{"formula": "CuAu6", "sg": "P4/mmm", "xc": "DFT (r2SCAN)", "interband ε2 (0.5 eV)": 82, "interband ε2 (0.75 eV)": 56, "interband ε2 (1 eV)": 47, "interband ε2 (1.25 eV)": 25, "interband ε2 (1.5 eV)": 13, "interband ε2 (2 eV)": 9.1}
{"formula": "ordered Sn0.25Ge0.125Si0.625", "sg": "P3m1", "case": "neutral Si-on-Ge antisite (site 2 of 2), 64-atom simulation cell, with respect to the elemental phases", "xc": "AM05", "remark": "doubtful: it includes the strain energy of another functional's geometry", "defect formation energy [eV]": 0.04}
{"formula": "orthorhombic nickel monosilicide (011) on top of tetragonal HgCdTe2(001) [zincblende (100)]", "xc": "r²SCAN+rVV10", "shortest distance across [Å]": 2.47, "interface dipole [eV]": 0.498}
{"formula": "Cu2ScAlO4", "sg": "R-3m", "case": "1/1 superlattice", "xc": "DFT (r2SCAN)", "energy of formation [eV/atom]": -2.40}
{"formula": "KNa2CuO2", "sg": "I4mm", "case": "(110) surface, ending in half a plane of Na over KCuO2", "xc": "DFT (r2SCAN)", "outer atoms move out from slab middle (Na) [Å]": -0.44}
{"formula": "Fm-3m Au(111) on Cmcm HfGe2(001), fit 3", "xc": "r²SCAN+rVV10", "work of separation [J/m²]": 2.10, "shortest distance across [Å]": 2.49, "contact potential [eV]": 0.970}
{"formula": "ordered Mg0.5Zn0.5O", "sg": "P4/mmm", "xc": "hybrid DFT (HSE06)", "computed smallest direct gap [eV]": 4.540, "observed": "Mg0.5Zn0.5O (alloy, P63mc): band gap = 4.5 eV (film)"}
{"formula": "PbSnS2", "sg": "P4/mmm", "xc": "DFT (r2SCAN)", "volume [Å³/atom]": 25.7}
{"formula": "P2O5", "sg": "Fdd2", "xc": "DFT (r2SCAN)", "elastic constant (C44) [GPa]": 8.3, "elastic constant (C55) [GPa]": 40.0, "elastic constant (C66) [GPa]": 39.2}
{"formula": "Co2Ga", "sg": "I4/mmm", "xc": "DFT (r2SCAN)", "net moment [μB/atom]": 1.08}
{"formula": "MgPSeS2", "sg": "C2/m", "case": "S vacancy", "xc": "r²SCAN+rVV10 with HSE06 band edges", "emission width at 300 K (hole capture at charge -1) [eV]": 0.54}
{"formula": "GaPO3Se", "sg": "P1", "xc": "DFT (r2SCAN)", "energy above hull [meV/atom]": 87, "cohesive energy [eV/atom]": 4.64, "density [g/cm³]": 3.55}